Calculated properties

- Zn₃Na₂F₈ in C2/m: DFT-r2SCAN E_above_hull 20 meV/atom, cohesive energy per atom 3.75 eV atom⁻¹, mass density 3.91 g/cm3
- Pb(001) on V2C(110) (ζ-Fe2N structure): r²SCAN+rVV10 interface separation energy 2.13 J/m², work of adhesion (capped at twice the metal surface energy) 0.933 J/m², wetting angle 0 deg, interlayer distance at the interface 1.76 angstrom
- SrBaSbI in R3m: r²SCAN+SOC direction-averaged hole mass m_h (harmonic mean) 0.601 m₀
- Hf3NiRu2GaAl2 in Amm2: DFT-r2SCAN Fermi-level DOS including spin-orbit effects 0.54 per eV per atom
- phi-In₂Ag: DFT-r2SCAN Ag root mean square displacement (1D RMSD) at 298 K 0.136 angstrom, In root mean square displacement (1D RMSD) at 298 K 0.149 angstrom
- IrTl₂KCl₈ in P2/m: r²SCAN+rVV10 mean atomic volume 27 Å³ per atom
- WMoO4 in P-1: DFT-r2SCAN W–O nearest-neighbor distance 1.95 angstrom, Mo–O nearest-neighbor distance 1.99 angstrom
- PtZn₃Nd₄Ba₄O₁₅ in P6₃mc: DFT-r2SCAN (remark: 4f levels left out) E_above_hull 0.0 meV/atom, mass density 7.18 g/cm3, SOC-corrected formation energy -2.694 eV atom⁻¹
- CsAgGa2Br8 in P-3: r²SCAN+rVV10 principal EFG component V_zz at the Cs site 0.82 ×10²¹ V/m², Cs-site field-gradient asymmetry parameter 0.00, magnitude of e²qQ/h at the Cs site 0.068 MHz, highest NQR transition frequency for Cs 0.015 MHz, principal EFG component V_zz at the Ag site -0.78 ×10²¹ V/m², Ag-site field-gradient asymmetry parameter 0.00
- SrZrTeO6 in P312: DFT-r2SCAN phonon free energy F_ph(50 K) 67 meV/atom, phonon free energy F_ph(100 K) 66 meV/atom, phonon free energy F_ph(200 K) 56 meV/atom, phonon free energy F_ph(298 K) 39 meV/atom, phonon free energy F_ph(600 K) -50 meV/atom, phonon free energy F_ph(1000 K) -221 meV/atom
- K2NiF4-type distrontium ruthenate: DFT-PBE elastic stiffness c33 224 GPa, elastic stiffness c44 61.7 GPa, elastic stiffness c66 55.7 GPa [observed: C33 = 257.2 GPa (tetragonal layered perovskite, single crystal, 4 K, resonant ultrasound spectroscopy), C44 = 65.7 GPa (300 K, resonant ultrasound spectroscopy), C66 = 65.5 GPa (tetragonal layered perovskite, single crystal, 4 K, resonant ultrasound spectroscopy)]
- La3ONS2 in C2/m, P on S's site, site 4i at 0.37 0 0.52: r²SCAN with HSE06 band edges (remark: further charges may be stable) E(3+/2+) - E_VBM 0.16 eV, E_CBM - E(3+/2+) 2.77 eV, E(2+/+) - E_VBM 0.59 eV, E_CBM - E(2+/+) 2.34 eV, E(+/-) - E_VBM 1.24 eV, E_CBM - E(+/-) 1.69 eV
- Cd₂HgTe₂Se in Cmc2₁, tellurium vacancy defect, defect formation energy minimized over growth conditions: r²SCAN+rVV10 with HSE06 band edges (remark: further charges may be stable) formation energy for E_F in the middle of the band gap 1.56 eV
- In₂Pd₄YCa in P6̄m2: DFT-r2SCAN principal EFG component V_zz at the Ca site -2.15 ×10²¹ V/m², Ca-site field-gradient asymmetry parameter 0.00, magnitude of e²qQ/h at the Ca site 2.12 MHz, highest NQR transition frequency for Ca 0.454 MHz, principal EFG component V_zz at the Y site -4.74 ×10²¹ V/m², Y-site field-gradient asymmetry parameter 0.00
- UPa₂Rb₂Te₆ in C2/m: r²SCAN+rVV10 Pa local moment 1.28 μB, U local moment 2.70 μB
- K₃AsSe₄ in Pnma: r²SCAN+rVV10 3p-projected electron count per K site in the occupied bands 6.0, centroid of the occupied K 3p PDOS (E_VBM = 0) -13.21 eV, 4s-projected electron count per As site in the occupied bands 1.5, centroid of the occupied As 4s PDOS (E_VBM = 0) -12.10 eV, 4p-projected electron count per As site in the occupied bands 2.9, 4p-projected electron count per Se site in the occupied bands 4.8
- Sn₂PdFeNb₂ in I4̄2d: r²SCAN + SOC (remark: The undoped crystal's own electrons and holes change the coefficient by 10 μV/K or more up to 10¹⁹ per cm³ at 600 K and up to 10²⁰ at 900 K, and the second set's often at heavier doping and lower temperature too. Those values, of which some even have their sign reversed, hang on the gap, and on giving electrons and holes the same relaxation time. HSE06 gives these bands a gap of 0.81 eV) intrinsic S_aa(600 K) -41 μV K⁻¹, intrinsic S_aa(900 K) -30 μV K⁻¹, Seebeck coefficient S_c of the undoped material at 600 K -554 μV K⁻¹, Seebeck coefficient S_c of the undoped material at 900 K -382 μV K⁻¹
- ZnY₆Te₃S₂ in C2/m: r²SCAN+rVV10 imaginary part of the dielectric constant due to interband transitions at 3 eV 6.3, imaginary part of the dielectric constant due to interband transitions at 5 eV 7.3
- Al₆CoGe₂ in P6̄: DFT-PBEsol DOS near E_F (about ±0.2 eV) 0.327 states/eV per atom
- Ni₂RhTi₃ in P4/mmm: DFT-r2SCAN wavenumber of the lowest-lying optical phonon at the Brillouin zone centre (negative if imaginary) 66.84 1/cm
- C₂₂H₄₂N₄NiO₆ in P1̄: r²SCAN+rVV10 Ni local moment 1.60 μB
- GaCr₃N in P2₁/m: DFT-r2SCAN magnitude of e²qQ/h at the N site 0.161 MHz, highest NQR transition frequency for N 0.148 MHz
- Cu2NiSiS3Te in Cm: DFT-r2SCAN Ni-site bond length averaged over the 4 nearest neighbours 2.359 angstrom
- In₂SrN₂ in P6₃/mmc: r²SCAN + SOC (remark: The undoped crystal's own electrons and holes change the coefficient by 10 μV/K or more up to 10¹⁹ per cm³ at 900 K, and the second set's often at heavier doping and lower temperature too. Those values hang on the gap, and on giving electrons and holes the same relaxation time. r2SCAN usually makes a gap too narrow. HSE06 gives these bands a gap of 1.12 eV) intrinsic carrier concentration at 600 K 4e+16 cm^-3, intrinsic carrier concentration at 900 K 6e+17 cm^-3
- NiCO3 in R-3c: rVV10 formation enthalpy -1.3 eV atom⁻¹ [observed: formation enthalpy = -664 kJ/mol (298 K)]
- alpha-cesium lead tribromide, uniaxially strained by +1% along [110], zero transverse strain: DFT-r2SCAN theoretical E_g^dir 2.068 eV
- SrBa₅S₆ in C2/m: r²SCAN+rVV10 theoretical electronic band gap 2.5 eV
- Ti4Zn2CN in P-3m1: DFT-r2SCAN principal EFG component V_zz at the N site -0.18 ×10²¹ V/m², N-site field-gradient asymmetry parameter 0.00, magnitude of e²qQ/h at the N site 0.087 MHz, highest NQR transition frequency for N 0.065 MHz
- Ga₂InPdSc₄ in R3̄m: DFT-r2SCAN imaginary part of the dielectric constant due to interband transitions at 0.5 eV 45, imaginary part of the dielectric constant due to interband transitions at 0.75 eV 29, imaginary part of the dielectric constant due to interband transitions at 1 eV 27, imaginary part of the dielectric constant due to interband transitions at 1.25 eV 23, imaginary part of the dielectric constant due to interband transitions at 1.5 eV 21, imaginary part of the dielectric constant due to interband transitions at 2 eV 15
- rutile stannic oxide, interstitial calcium diffusion, q=+2: DFT-r2SCAN migration energy along [0 0 1] 0.21 eV, upper-bound migration barrier for 3D percolation 1.86 eV
- Mn₄TmSi₂ (010) surface in Cmmm: DFT-r2SCAN surface energy σ 1.8 J/m²
- CeNiSnH in Pnma: DFT-r2SCAN N(E_F) 0.53 per eV per atom